Experimentally, MnWO4 (P2/c) has a volume of 11.58 Å³/atom (diffraction). We ran BEEF-vdW on MnWO4 (manganese(II) tungstate) [Cm, No. 8] and found that its volume per atom is 12.1 Å^3/atom.
When Cs3KTe2O8 [P-3m1] is calculated with r2SCAN shifted to the HSE06 gap, the refractive index n (λ → ∞) is 1.67, the optical dielectric constant is 2.78, the 589 nm refractive index is 1.69, the double refraction at long wavelengths is 0.035, the birefringence Δn at 589 nm is 0.038 and the Abbe number Vd is 39.
We ran r2SCAN+U on SrLaTi2O6 [I-42m, No. 121] and found that its L* value is 37, its colour parameter a* is -2, its CIE b* is -7 and its chroma C* is 8.
We ran TASK on ordered Ga0.8Al0.2P [I-4m2, No. 119] (at a pressure of 3 GPa) and found that its median photon energy hν for optical transitions is 5.778 eV.
We ran r2SCAN+DMFT at 600 K with a fixed double counting on Fe6BeSi [P-6m2, No. 187] (double counting: fixed, bands: r2scan, kelvin: 600) and found that its relative DMFT spectral weight of the magnetic ions at the poorer gap edge (taken as 0 for no gap or a gap set by a wide band) is 0.00 %.
When the (11-20) surface of PtAuAg2 [P-6m2] (5.6 Å film) is calculated with GGA-PBEsol, the E_surf is 1.48 J/m^2.
We ran r²SCAN on ZrTiCuAu [P4mm, No. 99] and found that its magnitude of the Ti spin magnetic moment with spin-orbit coupling is 0.33 Bohr magnetons.
When LiFe(SeO4)2 [C2/m] is calculated with r2SCAN+U, the K/G is 1.24, the speed of longitudinal sound waves is 4.73 km/s, the transverse sound velocity is 2.95 km/s, the Debye sound velocity vD is 3.25 km/s, the Debye temperature θD is 420 K and the minimum lattice thermal conductivity κ_min is 1.1 W m-1 K-1.
We ran r²SCAN on Mn2MoSi [Fm-3m, No. 225] and found that its volume per atom is 11.8 Å^3/atom.
We ran r2SCAN+rVV10 on CoC5H5O4NS·3H2O [P21] and found that its ρ_calc is 2.06 g/cm3, its E_compound − E_competing phases is 138 meV per atom and its E_coh per atom is 4.46 eV atom⁻¹.
We ran r2SCAN with HSE06 band edges on S vacancy in AgCuHgGeS4 [I-4] (in the growth that favours it most) (remark: further charges may be stable) and found that its ΔEf(q = 0) with the Fermi energy at the VBM is 1.09 eV, its ΔEf(q = -1) with the Fermi energy at the VBM is 2.11 eV and its ΔEf(q = -2) with the Fermi energy at the VBM is 3.43 eV.
When CaGa2Se4 (calcium selenogallate) [P-42m, No. 111] is calculated with HSE, the computed energy gap is 1.94 eV.